TaNbSi4 in P4/mmm; rev-vdW-DF2 (remark: without LO-TO splitting); maximum zone-center phonon frequency (no LO-TO splitting): 334 1/cm
TaW2MoC4 in Pmm2; r²SCAN (remark: without LO-TO splitting); maximum zone-center phonon frequency (no LO-TO splitting): 739 1/cm
Au2CuAl in I-4m2; EAM (force field) (remark: doubtful: it relaxed to a cell whose proportions differ from the given one's by over 8%; without LO-TO splitting); maximum zone-center phonon frequency (no LO-TO splitting): 242 1/cm
CaCrSe4 in I41/amd; GGA-PBEsol (remark: without LO-TO splitting); maximum zone-center phonon frequency (no LO-TO splitting): 409 1/cm
alpha-Sn in Fd-3m, -2% uniaxial strain along [111]; GGA-PBEsol (remark: without LO-TO splitting); maximum zone-center phonon frequency (no LO-TO splitting): 186 1/cm [measured: Sn (diamond cubic (alpha-Sn), Fd-3m): highest zone-centre phonon 198 cm⁻¹ (film, 300 K, Raman spectroscopy)]
Y2AsO4(N3) in C2; r2SCAN+rVV10 (remark: without LO-TO splitting); maximum zone-center phonon frequency (no LO-TO splitting): 2222 1/cm
ZnSiN2 in R3m; GGA-PBE (remark: without LO-TO splitting); maximum zone-center phonon frequency (no LO-TO splitting): 985 1/cm
BAlN2 in P-4m2; GGA-PBEsol (remark: without LO-TO splitting); maximum zone-center phonon frequency (no LO-TO splitting): 940 1/cm
NaHfF5 in C2/c; r²SCAN (remark: without LO-TO splitting); maximum zone-center phonon frequency (no LO-TO splitting): 656 1/cm
CaBiO2Br in I4mm; r²SCAN (remark: without LO-TO splitting); maximum zone-center phonon frequency (no LO-TO splitting): 468 1/cm
NaNCO in R3m; GGA-PBEsol (remark: without LO-TO splitting); maximum zone-center phonon frequency (no LO-TO splitting): 2282 1/cm
zinc-blende ZnS in F-43m, -1.2% biaxial strain in the (001) plane; DFT-LDA (remark: without LO-TO splitting); maximum zone-center phonon frequency (no LO-TO splitting): 303 1/cm [measured: unstrained ZnS (F-43m): highest zone-centre phonon 277.5 cm⁻¹ (16 K, Raman scattering)]
Tl2ZnTe2 in Ibam; r2SCAN+rVV10 (remark: without LO-TO splitting); maximum zone-center phonon frequency (no LO-TO splitting): 183 1/cm
NiMo in Pm-3m; SevenNet-0 (machine-learned potential) (remark: without LO-TO splitting); maximum zone-center phonon frequency (no LO-TO splitting): 159 1/cm
Co2OS in P-6m2, at 10 GPa; BLYP (remark: without LO-TO splitting); maximum zone-center phonon frequency (no LO-TO splitting): 407 1/cm
NbO in Pm-3m; GGA-PBEsol (remark: without LO-TO splitting); maximum zone-center phonon frequency (no LO-TO splitting): 509 1/cm